Simulation summary

ordered GaP0.25As0.5Sb0.25 (P-4m2)
functional: HSE06
atomic volume: 24 Å^3/atom

montroydite (HgO) (Pnma)
functional: r²SCAN+rVV10
atomic volume: 16 Å^3/atom
expt.: volume = 16.07 Å³/atom (diffraction)

CdAu5Ag2 (Immm)
functional: PBEsol
atomic volume: 17 Å^3/atom

C4H8CuO6 (P-1)
functional: r²SCAN+rVV10
atomic volume: 9 Å^3/atom

ZrGe2O6 (P-31m)
functional: TPSS
atomic volume: 11 Å^3/atom

AsCa4ISe2 (P2/m)
functional: r²SCAN+rVV10
atomic volume: 28 Å^3/atom

CdHgZn4Se6 (cadmium mercury zinc selenide) (P3m1)
functional: r2SCAN
atomic volume: 25 Å^3/atom

Zn6TiO8 (zinc titanium oxide) (Fm-3m), -0.75% uniaxial strain along [111]
functional: PET-OMat-S (machine-learned potential)
atomic volume: 11 Å^3/atom

Rh2CoAl3 intermetallic (Cmmm)
functional: SevenNet-l3i5 (machine-learned potential)
atomic volume: 13 Å^3/atom

TiBi2ScO6 (titanium bismuth scandium oxide) (R3)
functional: HSE06
atomic volume: 13 Å^3/atom

Br3INV (P-1)
functional: rVV10
atomic volume: 29 Å^3/atom

fluorite-type CoSi2, +1% biaxial strain in the (001) plane
functional: OFR2
atomic volume: 13 Å^3/atom
expt.: unstrained CoSi2 (Fm-3m): volume = 12.87 Å³/atom (diffraction)

FeTa3N6 (iron tantalum nitride) (P-1)
functional: r2SCAN
atomic volume: 12 Å^3/atom

Ag2SiTe2Se (Cmc21)
functional: r2SCAN
atomic volume: 28 Å^3/atom

Hf4FeCu3 intermetallic (Pmmm), +0.8% biaxial strain in the (001) plane
functional: PET-OMat-S (machine-learned potential)
atomic volume: 17 Å^3/atom

ordered NaTa0.5Nb0.5O2 (P-6m2)
functional: r2SCAN
atomic volume: 11 Å^3/atom